At the M06 level, rock-salt MgTe shows a calculated band gap E_g of 1.7 eV. As measured, MgTe (phase not stated) has a band gap of 3.6 eV.
According to HSE06, wurtzite-derived Mg₂PN₃ (-1.2% uniaxial strain along [010]) has a calculated band gap E_g of 5.2 eV. Experimentally, unstrained Mg2PN3 (Cmc21) has an optical gap of 5.0 eV (at an unstated temperature, by diffuse reflectance spectroscopy).
At the r²SCAN level, W₂Ru₂Cu₃Ni [Cm] shows a calculated band gap E_g of 0.0 eV.
At the HSE06 level, WSb₂O₆ [P1̄] shows a calculated band gap E_g of 2.5 eV. Measurements on WSb2O6 (P-1) find a band gap of 2.38 eV (nanostructure, UV-vis absorption edge of a suspension).
According to r²SCAN+U, inverse spinel NiGa₂O₄ [Imma] has a calculated band gap E_g of 2.7 eV. In the lab, NiGa2O4 (alloy, Fd-3m) shows a band gap of 3.8 eV (film, spectroscopic ellipsometry).
At the GAM level, Pu₃Al [P4mm] (+3.6% biaxial strain in the (001) plane, other dimensions held) shows a calculated band gap E_g of 0.0 eV.
According to optB88-vdW, the (11-20) surface of Sc2HfIr2 [P-3m1] (6.7 Å film) has a calculated band gap E_g of 0.0 eV.
According to PBEsol, brownmillerite Ba₂In₂O₅ (+1% uniaxial strain along [010]) has a calculated band gap E_g of 1.0 eV. When Ba2In2O5 (Ima2) is measured, the optical gap is 2.94 eV (at an unstated temperature, by diffuse reflectance spectroscopy, on a polycrystal).
At the HSE06 level, Ag₂CdSiSe₂Te₂ [Pc] shows a calculated band gap E_g of 1.0 eV.
According to HLE17, Tl₂Te₃ [Cc] (on the r2SCAN+rVV10 structure) has a calculated band gap E_g of 0.7 eV. In experiments on Tl2Te3 (C2/c), the band gap is 0.7 eV.
According to HSE06, K₅CdF₈ [I4̄] has a calculated band gap E_g of 0.0 eV.
According to evGW0@PBEsol, NiAs-type BaO [P6₃/mmc] has a calculated band gap E_g of 3.9 eV. In the lab, BaO (rocksalt, Fm-3m) shows a band gap of 4.0 eV.
At the BEEF-vdW level, FeCr₂SnO₆ [R3] shows a calculated band gap E_g of 0.0 eV.
According to HSE06, Ac2ZrN2S2 [I4/mmm] has a calculated band gap E_g of 1.9 eV.
At the HSE06 level, ScZn₂GaAl [Imm2] (on the lattice of LaZn2GaAl) shows a calculated band gap E_g of 0.0 eV.
At the HSE06 level, RaCe₂S₃ [P3̄m1] shows a calculated band gap E_g of 0.0 eV.